Computed values

| crystal | space group | case | experimental value | method | remark | result |
|---|---|---|---|---|---|---|
| BaSrSb2As2 | Pm, No. 6 | - | - | r2SCAN+rVV10 | - | resistivity × MFP, worst axis 153 ×10⁻¹⁶ Ω m² |
| Ca2CuSn6 | Amm2 | - | - | r²SCAN | - | Ca 3d contribution to N(EF) in states per eV per Ca atom 0.31; Cu 3d contribution to N(EF) in states per eV per Cu atom 0.066; Sn 5s contribution to N(EF) in states per eV per Sn atom 0.042; Sn 5p contribution to N(EF) in states per eV per Sn atom 0.33 |
| ZnAl4Sb4S | R3m | - | - | DFT-LDA | - | hole effective mass (harmonic mean over directions) 0.188 m_0 |
| Ba2Te2S5 | P-1 | - | - | r2SCAN+rVV10 | - | atomic volume 30.1 Å3/atom |
| Ca5P3F | P63/mcm, No. 193 | holes | - | HSE06+SOC | - | thermopower at 300 K for a doping level of 1e+18 cm⁻³ 309 uV/K; thermopower at 300 K for a doping level of 1e+19 cm⁻³ 134 uV/K; thermopower at 300 K for a doping level of 1e+20 cm⁻³ 37 uV/K |
| B1 hafnium nitride | - | - | volume 11.53 Å³/atom (diffraction) | optB86b-vdW | - | atomic volume 11.6 Å3/atom |
| Al2InP3 | P6322 | - | - | GGA-PBEsol | - | formation energy from the elements -0.18 eV atom⁻¹ |
| scheelite-type strontium chromate | - | at 600 kelvin | - | r²SCAN | - | κph 1.5 W m⁻¹ K⁻¹; lattice thermal conductivity κl in the absence of isotopic disorder 1.5 W m⁻¹ K⁻¹; lattice thermal conductivity at a grain size of 100 nm 1.4 W m⁻¹ K⁻¹; thermal diffusivity due to phonons 0.57 mm²/s; constant-volume volumetric heat capacity ρc_v 2.71 MJ/(m³ K); anharmonic phonon line width in % of frequency (heat-capacity-weighted average) 5.5 |
| CaPdBi | F-43m | - | - | r2SCAN+rVV10 | - | shortest Ca–Pd bond length 2.91 angstrom; shortest Pd–Bi bond length 2.91 angstrom |
| CuP4N7 | Pmn21, No. 31 | electrons | - | HSE06+SOC | - | peak relaxation-time-normalized power factor at 300 K 26 ×10¹⁰ W/(m K² s); peak relaxation-time-normalized power factor at 600 K 44 ×10¹⁰ W/(m K² s); peak relaxation-time-normalized power factor at 900 K 50 ×10¹⁰ W/(m K² s) |
| InP/InAs0.125P0.875 on a (110) InP substrate | - | - | - | HSE06+SOC | - | conduction band offset of the second layer with respect to the first layer -0.0416 eV; valence band offset of the first layer with respect to the second layer -0.0986 eV; calculated bandgap of the first layer 1.38 eV; calculated bandgap of the second layer 1.24 eV |
| C12H8P8 | P-1 | - | - | r2SCAN+rVV10 | - | atomic volume 13.8 Å3/atom |
| CaAuScSe3 | P21/m, No. 11 | - | - | r²SCAN | - | formation energy from the elements -1.53 eV atom⁻¹ |
| K3TlCr2O8 | P-3m1, No. 164 | - | - | r²SCAN | - | formation energy from the elements -1.95 eV atom⁻¹ |
| amorphous Si63La20Al17 oxynitride with 40% N | - | - | - | HSE | a learned potential made the glass | calculated bandgap with tail states 4.497 eV |
| FePd6Zn2 | P42/mnm, No. 136 | - | - | r²SCAN | - | density of states at the Fermi energy 0.37 per eV per atom |